Electron affinity
- Li: 60 kJ/mol
- As: 78 kJ/mol
- Zn: no stable anion
- Ga: 29 kJ/mol
- Cr: 65 kJ/mol
- H: 73 kJ/mol
- K: 48 kJ/mol
- Re: 5.8 kJ/mol
- O: 141 kJ/mol
- Y: 30 kJ/mol